First-principles data

## LiLuO2 in I41/amd
DFT (r2SCAN) results
density: 7.50 g/cm³
energy above competing phases: 7 meV/atom
cohesive energy: 6.07 eV/atom

## NaCaP in No. 62
r2SCAN+rVV10 results
formation energy: -0.96 eV/atom

## Cs2SrHgSb2 in No. 26
r2SCAN+rVV10 results
volume: 36.9 Å³/atom

## SrCdSnSe4 in No. 40
r2SCAN+rVV10 results
lattice thermal conductivity in its worst direction at 300 K by the Boltzmann equation in r2SCAN: 0.83 W/(m K)
share of the lattice thermal conductivity that is tunnelling between modes in r2SCAN with dispersion forces at 300 K: 11 %
mean width of the phonons, as a share of their frequency, in r2SCAN with dispersion forces at 300 K: 2.6 %
ratio of the best direction's lattice thermal conductivity to the worst's at 300 K by the Boltzmann equation in r2SCAN: 1.51
free path beyond which half of the heat is carried at 300 K by the Boltzmann equation in r2SCAN: 33.5 nm
mean lattice thermal conductivity with one isotope of each element at 300 K by the Boltzmann equation in r2SCAN: 1.02 W/(m K)

## sulvanite-type copper vanadium selenide
Boltzmann equation in r2SCAN results
share of the lattice thermal conductivity that is tunnelling between modes at 300 K by the Boltzmann equation in r2SCAN: 1 %
mean lattice thermal conductivity at 300 K by the Boltzmann equation in r2SCAN: 7.08 W/(m K)
ratio of the best direction's lattice thermal conductivity to the worst's at 300 K by the Boltzmann equation in r2SCAN: 1.00
lattice thermal conductivity in its worst direction at 300 K by the Boltzmann equation in r2SCAN: 7.08 W/(m K)
mean width of the phonons, as a share of their frequency, at 300 K by the Boltzmann equation in r2SCAN: 1.3 %
expt.: thermal conductivity 7.07 W/(m K) (polycrystal, 99% dense, 323 K, less the electrons' part, laser flash with Dulong-Petit heat capacity)

## BaMg2P2 in No. 164
DFT (PBEsol) results
formation energy: -0.95 eV/atom

## inverse spinel Mn2FeO4 in No. 74, transition: Curie
r2SCAN linear response results
Curie-Weiss temperature by linear response: -821 K

## AlB2-type tantalum diboride, -2.4% uniaxial strain along [11-20]
PET-MAD-S 1.6 (machine-learned potential) results
volume: 9.0 Å³/atom
expt.: unstrained TaB2 (P6/mmm): volume 8.81 Å³/atom (diffraction)

## ordered PdGe0.5Si0.5 in No. 26, +5.4% shear strain between [001] and [100]
revPBE results
density of states within about 0.2 eV of the Fermi level: 0.287 states/eV per atom

## PbBi2S4 in Pnma
DFT (r2SCAN) results
volume: 26.1 Å³/atom
expt.: volume 25.03 Å³/atom (diffraction)

## ReSeS in F-43m
r2SCAN+rVV10 results
net magnetic moment: 0.00 μB/atom

## NaAu3Se2 in No. 164
hybrid DFT (HSE06) results
calculated least direct gap: 1.97 eV
density: 7.58 g/cm³

## LuGaO3 in No. 194
hybrid DFT (HSE06) results
calculated least direct gap: 4.54 eV
density: 8.12 g/cm³
expt.: LuGaO3 (phase not stated): density 8.8 g/cm³

## Co3F8 in No. 2
PBE0 results
band gap by PBE0: 2.98 eV

## α-PbO2-type magnesium fluoride
r2SCAN, of the electrons alone, at long wavelengths results
refractive index: 1.402
birefringence: 0.010
expt.: MgF2 (P42/mnm): size of the birefringence 0.012 (single crystal, at 589.3 nm); MgF2 (rutile, P42/mnm): refractive index 1.378

## PdFePt3Ni3 in No. 115
MACE-MPA-0 (machine-learned potential) results
volume: 13.6 Å³/atom